r2SCAN gives HgSc(CO3)2 [P-1] an energy above the convex hull of 0.0 meV atom⁻¹, a cohesive energy per atom of 5.55 eV/atom, a ρ of 4.94 g/cm^3 and an energy of formation including the spin-orbit interaction of -1.873 eV/atom. LDA gives NaBeAs [P-6m2] a calculated direct gap E_g,dir of 1.300 eV. r2SCAN gives Y4N3S [R-3m] an optical reflectivity R at 450 nm of 18 %, an optical reflectivity R at 550 nm of 9 %, an optical reflectivity R at 633 nm of 12 % and an optical reflectivity R at 650 nm of 20 %. PBEsol predicts that the (11-20) surface of Y2PtTe [R-3m] (6.1 Å film) has a γ_surf of 1.07 J/m². HSE06 gives Ba3IrO7 [P4/mbm] an ε_inf of 8.31, a refractive index of 2.88, an optical birefringence of 0.168, a normal-incidence reflectivity from ε_∞ of 0.235 and an electronic dipole polarizability of 29.4 Å³ per formula unit. HSE06 + spin-orbit coupling gives electrons in ordered Ga0.2Al0.8Sb [Imm2] a Seebeck coefficient (1e+18 cm⁻³ doping, 600 K) of -597 uV/K, a Seebeck coefficient (1e+19 cm⁻³ doping, 600 K) of -401 uV/K, a Seebeck coefficient (1e+20 cm⁻³ doping, 600 K) of -220 uV/K and a Seebeck coefficient (1e+21 cm⁻³ doping, 600 K) of -88 uV/K. HSE06 + spin-orbit coupling predicts that ZnGaAlTe3Se [P1] has an intrinsic S at 900 K of -174 uV/K. LDA gives KHF2 [R-3m] a cell volume per atom of 15.5 Å^3/atom. In experiments on KHF2 (I4/mcm), the volume is 13.68 Å³/atom (diffraction). r2SCAN+rVV10 predicts that BiInS2 [P21/m] has a 5p-projected electron count per In site in the occupied bands of 1.6, a 3p-projected electron count per S site in the occupied bands of 4.7 and a S 3p-band center vs. E_F (occupied states) of -3.33 eV. r2SCAN gives Sc3Au2In3 [P-62m] a cell volume per atom of 21.1 Å^3/atom. r2SCAN gives BaCaSn3 [Cmcm] a ⟨V_Bader⟩(Ba) of 30.3 Å3, a ⟨V_Bader⟩(Ca) of 16.5 Å3 and a ⟨V_Bader⟩(Sn) of 41.4 Å3. r2SCAN predicts that a self-trapped electron in ordered Ge0.75Si0.25O2 [P3221] (remark: no self-trapped carrier was found) has a polaron binding energy of 0.00 eV. r2SCAN+rVV10 predicts that Cs4CaBr6 [R-3c] has a DOS effective mass m_d* of the conduction band of 0.40 m_0, a N_c at 300 K of 6.3e+18 per cm³, an energy difference between the first and second conduction bands of 0.64 eV, an effective mass of a hole (m*_h) of 15 m_0, a DOS effective mass m*_DOS (holes) of 13 m_0 and a hole effective density of states (Nv) at 300 K of 1.2e+21 per cm³. r2SCAN gives IrPt3Sn4 [P2/m] an elastic stiffness C46 of 1.8 GPa. r2SCAN + spin-orbit coupling predicts that Cu2ZnMnTe4 [I-42m] has a MAE density of 1.28 MJ/m³, a magnetocrystalline energy of 1.7 meV per magnetic atom and a μ₀M_spin of 0.17 T. r2SCAN+rVV10 predicts that orthorhombic bismuth metasilicate (100) deposited on cubic gallium arsenide (110) has a closest atomic contact across the interface of 1.88 Å. r2SCAN+rVV10 gives Ba2BiInTe5 [Cmc21] a hydrostatic pressure coefficient of the energy gap of 2.6 meV/GPa, a calculated ∂E_g/∂(ln V) of -0.09 eV, a calculated logarithmic volume derivative of the minimum direct bandgap of 0.38 eV and a bulk modulus under hydrostatic loading of 32.5 GPa. r2SCAN+rVV10 gives glassy arsenic-selenium (36 at.% As and 64 at.% Se) (remark: a learned potential made the glass) a mass density of 4.37 g/cm^3. PBEsol gives Ti2CoGa3 [P63/mmc] a magnetic moment per atom of 0.30 μ_B/atom. r2SCAN gives Ba2Re6S11 [R-3c] an energy above the convex hull of 0.0 meV atom⁻¹, a cohesive energy per atom of 5.37 eV/atom, a ρ of 7.31 g/cm^3 and an energy of formation including the spin-orbit interaction of -1.036 eV/atom. r2SCAN+rVV10 with HSE06 band edges predicts that an Au self-interstitial (Au_i) in Au3NbTe4 [P-43m] (at the allowed chemical potentials that minimize its formation energy) (remark: further charges may be stable) has a formation energy (E_F = E_g/2) of 1.19 eV. r2SCAN gives CrFeB8 [Pmn21] (at 8 GPa) a unit cell dimension a of 2.908 Å, a lattice parameter b of 10.62 Å, a c of 4.563 Å, a ρ of 4.580 g/cm^3, a mean NN distance of 1.759 Å and an average Fe-site bond length (12 nearest neighbors) of 2.121 Å. r2SCAN predicts that Sr2CaPN [P4/mmm] has an elastic stiffness C11 of 134 GPa, an elastic stiffness C12 of 14.9 GPa, an elastic stiffness C13 of 21.1 GPa, an elastic stiffness C33 of 140 GPa, an elastic stiffness C44 of 43.8 GPa and an elastic stiffness C66 of 34.9 GPa. HSE06 predicts that Sr2CrWO6 [I4/mmm] has a calculated band gap of 0.80 eV. r2SCAN with HSE06 band edges predicts that a Ho atom occupying a Cd lattice site (Ho_Cd) in K2CdO2 [Pbcn] (remark: 4f levels left out) has a (1+/0) defect level above the top of the valence band of 2.67 eV and a (1+/0) defect level below the bottom of the conduction band of 0.06 eV. r2SCAN predicts that Fe2Co5Ir [I4/mmm] has a ħω_p of 5.11 eV, a square root of the mean-square Fermi velocity of 4.29 ×10⁵ m/s, a ρλ of 10.2 ×10⁻¹⁶ Ω m², a minimum unscreened plasma frequency of 4.88 eV, an ω_p,max of 5.22 eV and a product of resistivity and electron mean free path along the most favourable axis of 8.89 ×10⁻¹⁶ Ω m². r2SCAN+rVV10 gives SnNbF7 [P21/m] a hydrostatic pressure coefficient of the energy gap of -99.0 meV/GPa, a calculated ∂E_g/∂(ln V) of 3.68 eV and a bulk modulus under hydrostatic loading of 37.2 GPa. r2SCAN+U shifted to the HSE06 gap predicts that Pr2CoPtO6 [P21/c] has a principal refractive index at 589 nm (axis close to the bc-plane normal) of 2.40, a refractive index (589 nm, 3° from c) of 2.42 and a refractive index n_b at 589 nm of 2.45. r2SCAN + spin-orbit coupling predicts that Bi2Sn3S8 [C2/m] has an energy separation of the spin-split valence bands of 0.00 meV, a k-linear spin-splitting coefficient of the valence band of 0.00 eV Å, a conduction-band spin splitting of 0.00 meV and a linear spin-splitting coefficient of the conduction band of 0.00 eV Å. PBEsol gives TiNb2Si2C5 [P3m1] a minimum optical phonon frequency ω_min at the Γ point (imaginary modes negative) of 44.71 1/cm. r2SCAN+rVV10 shifted to the HSE06 gap gives C3H4BrN3O3Pb [Pna21] a photon energy hν at the 1 per micron onset of direct absorption of 4.33 eV, a calculated onset energy in excess of the band gap E_g of 0.02 eV, a photon energy hν at the 10 per micron onset of direct absorption of 5.61 eV, an α_dir(589 nm) of 0.00 per μm and a limiting efficiency of a 0.5-micrometre-thick solar cell based on the direct absorption spectrum of 0.0 %. r2SCAN+rVV10 with HSE06 band edges gives a H interstitial (H_i) in 2H-MoS2 [P63/mmc] (at the allowed chemical potentials that minimize its formation energy) (remark: The perfect crystal gains by a distortion that a defect or a carrier set off in another calculation, so it is probably unstable at 0 K, and these numbers are for the undistorted form) a defect formation energy at the valence band maximum (q = +1) of 1.34 eV and a defect formation energy at the valence band maximum (q = -1) of 3.51 eV.